First-principles data

## monoclinic Sn2PtS4Se2 (Cm, #8), 2D sheet, 2-layer
r²SCAN+D3(BJ) results
cleavage energy: 0.3 J/m2

## Sc6In2B (Fm-3m)
r2SCAN meta-GGA results
per-atom electron population of the occupied Sc(3d) states: 1.8
occupied Sc 3d band centre relative to EF: -1.56 eV
per-atom electron population of the occupied In(5s) states: 1.3
occupied In 5s band centre relative to EF: -5.83 eV
per-atom electron population of the occupied In(5p) states: 2.9
occupied In 5p band centre relative to EF: -1.85 eV

## MgHfN2 (Pnma)
r2SCAN meta-GGA results
vibrational Helmholtz energy A_vib at 50 K: 71 meV per atom
vibrational Helmholtz energy A_vib at 100 K: 70 meV per atom
vibrational Helmholtz energy A_vib at 200 K: 62 meV per atom
vibrational Helmholtz energy A_vib at 298 K: 48 meV per atom
vibrational Helmholtz energy A_vib at 600 K: -32 meV per atom
vibrational Helmholtz energy A_vib at 1000 K: -192 meV per atom

## orthorhombic Eu3In2O7 (Cmc21, #36)
HSE06 hybrid DFT results
calculated single-spin-channel band gap: 4.29 eV

## LaZn(110) (Pm-3m)/Li3As(0001) (P63/mmc) stack
r²SCAN+rVV10 results
closest atomic contact across the interface: 2.52 angstrom
interfacial dipole shift: 1.11 eV

## PdAu6In2 (C2/m)
r2SCAN meta-GGA results
unscreened intraband plasma energy: 6.92 eV
lowest unscreened intraband plasma energy over electric-field directions: 6.23 eV
quasi-static Q_LSPR (−ε1/ε2) at 633 nm: 1.1
solar absorptance of an opaque sample: 25 %
VLT (10 nm film): 36 %
width of the hyperbolic region: 0.00 eV

## trigonal Ba4LaTiNb3O15 (P3m1, #156)
r2SCAN meta-GGA results
average volume of barium atoms by Bader partitioning: 21.4 Å³
average volume of lanthanum atoms by Bader partitioning: 18.4 Å³
average volume of titanium atoms by Bader partitioning: 6.9 Å³
average volume of niobium atoms by Bader partitioning: 9.1 Å³
average volume of oxygen atoms by Bader partitioning: 13.0 Å³

## monoclinic Co2Ni2Ir (C2/m, #12)
r2SCAN meta-GGA results
DOS at EF with SOC: 0.83 per eV per atom
spin-orbit-corrected cohesive energy E_coh: 4.94 eV per atom

## niobium tin carbide MAX phase
HSE06 hybrid DFT results
unit cell dimension a: 3.246 angstrom
length of lattice vector c: 13.708 angstrom
lab value: a = 3.243, c = 13.774 Å (293 K, powder XRD)

## PbZr0.5Ti0.5O3/Ba0.5Sr0.5Zr0.75Hf0.25O3 on Ba0.5Sr0.5Zr0.75Hf0.25O3(001)
a dielectric-dependent hybrid+SOC results
remark: this method failed a lab check: barrier for electrons
CBO (second layer − the first layer): 1.251 eV

## BaTiAs2 (P63/mmc), +1.2% biaxial strain in the (0001) plane
TM results
V/N: 24 Å^3/atom

## TmAcW2N6 (C2/c)
r2SCAN meta-GGA results
temperature coefficient of the conduction band edge at 300 K (fixed lattice): -0.31 meV/K
conduction band edge shift due to zero-point motion in a fixed cell: -182 meV
conduction band edge shift at 300 K (fixed lattice): -241 meV

## rhombohedral Ca4Ag3Sn (R-3m, #166)
r2SCAN meta-GGA results
E_form: -0.4 eV per atom

## cubic Ba6HfO8 (Fm-3m, #225)
r²SCAN shifted to the HSE06 gap results
zero-frequency electronic refractive index: 1.88
high-frequency dielectric constant ε∞: 3.53
index of refraction at 589 nm: 1.92
Abbe number Vd: 31
direct-transition absorption onset at α = 1 × 10⁴ cm⁻¹: 4.04 eV
calculated absorption threshold measured from the band-gap energy: 0.23 eV

## trigonal Ti6CN (P-31c, #163)
r2SCAN meta-GGA results
square root of the c-axis mean-square displacement (MSD) of Ti at 298 K: 0.071 angstrom
root-mean-square displacement of titanium perpendicular to the c axis at 298 K: 0.073 angstrom
square root of the c-axis mean-square displacement (MSD) of C at 298 K: 0.068 angstrom
root-mean-square displacement of carbon perpendicular to the c axis at 298 K: 0.080 angstrom
square root of the c-axis mean-square displacement (MSD) of N at 298 K: 0.067 angstrom
root-mean-square displacement of nitrogen perpendicular to the c axis at 298 K: 0.075 angstrom

## hexagonal SrPt3Al2 (P6/mmm, #191)
optB88-vdW results
near-Fermi-level density of states (DOS, window half-width ≈ 0.2 eV): 0.284 states/eV per atom

## orthorhombic MgV2O5 (Cmcm, #63)
r²SCAN+U, with HSE06's ε∞ results
wavenumber of the highest vibrational mode at the Brillouin zone center with TO–LO splitting: 1091 cm⁻¹
largest principal refractive index: 1.87

## HfZrO4 (Pc), La on Zr's site next to N on O's site, an ordered alloy
PBE0 results
(2+/+) level relative to the valence band maximum: 2.16 eV
(+/0) level relative to the valence band maximum: 2.32 eV
(0/2-) level relative to the valence band maximum: 2.69 eV

## orthorhombic Gd3CuO6 (Cmmm, #65)
r²SCAN+U results
V/N: 14 Å^3/atom

## CrNb3Se6 (P1)
r2SCAN meta-GGA results
rigidity modulus: 43.7 GPa
elastic modulus: 106 GPa
lateral contraction ratio ν: 0.22
theoretical density: 6.35 g/cm^3
bulk modulus (K): 62.0 GPa
universal anisotropic index: 0.21

## monoclinic YTa3O9 (P21/m, #11)
MS2 results
theoretical density: 8.03 g/cm^3

## triclinic C11H11CuN3O8 (P-1, #2)
r²SCAN+rVV10 results
V/N: 10 Å^3/atom

## monoclinic C9H13ClCuN2O3 (P21, #4)
r²SCAN+rVV10 shifted to the HSE06 gap results
zero-frequency electronic refractive index: 1.68
high-frequency dielectric constant ε∞: 2.83
index of refraction at 589 nm: 1.71
birefringence in the long-wavelength limit: 0.215
birefringence at 589 nm: 0.232
Abbe number Vd: 38

## tetragonal Sr2MgPt3Sn4 (P-4m2, #115)
r2SCAN meta-GGA results
distance between the nearest platinum and tin atoms: 2.66 angstrom
distance between the nearest magnesium and tin atoms: 2.79 angstrom
distance between the nearest strontium and tin atoms: 3.48 angstrom

## 2H-VS2 (P63/mmc)
r²SCAN+rVV10 results
maximum local magnetic moment: 0.92 μB
magnetic polarization J: 0.00 T
ferromagnetic stabilization energy relative to the lowest competing magnetic order: -1 meV per magnetic atom

## L12 Ni3Sn
HSE06 hybrid DFT results
lowest ω_opt(Γ) (< 0 if imaginary): 144.2 cm⁻¹

## triclinic C14H12CdN8S2 (P-1, #2), CB electrons
HSE06+SOC results
remark: The electrons are so heavy that they may hop rather than move in bands, which the calculation assumes
maximum S²σ/τ at 300 K: 5.7 ×10¹⁰ W/(m K² s)
maximum S²σ/τ at 600 K: 6.6 ×10¹⁰ W/(m K² s)
maximum S²σ/τ at 900 K: 5.7 ×10¹⁰ W/(m K² s)

## CaMg30NiO32 (P4/mmm)
r²SCAN+U results
elastic stiffness C11: 308 GPa
elastic stiffness C12: 93.7 GPa
elastic stiffness C13: 94.7 GPa
elastic stiffness C33: 308 GPa
elastic stiffness C44: 149 GPa
elastic stiffness C66: 148 GPa

## tetragonal BaRu2Si2 (I4/mmm, #139)
r2SCAN meta-GGA results
reflectance at a wavelength of 450 nm: 37 %
reflectance at a wavelength of 550 nm: 39 %
reflectance at a wavelength of 633 nm: 40 %
reflectance at a wavelength of 650 nm: 39 %

## orthorhombic manganese orthosilicate (Pnma, #62), temperature: 300 K
r²SCAN+U results
a-axis lattice thermal conductivity: 2.3 W/m·K
lattice thermal conductivity along [010]: 4.4 W/m·K
c-axis lattice thermal conductivity: 4.8 W/m·K

## orthorhombic YTi3Bi4 (Fmmm, #69)
r2SCAN meta-GGA results
mean imaginary part of the interband dielectric function from 800 to 2500 nm: 32

## Ca2ZnN2(001) (I4/mmm)/AlInP2(001) (P-4m2) [zincblende (100)] stack
r²SCAN+rVV10 results
work of separation: 1.07 J/m2
closest atomic contact across the interface: 2.17 angstrom
interfacial dipole shift: -2.45 eV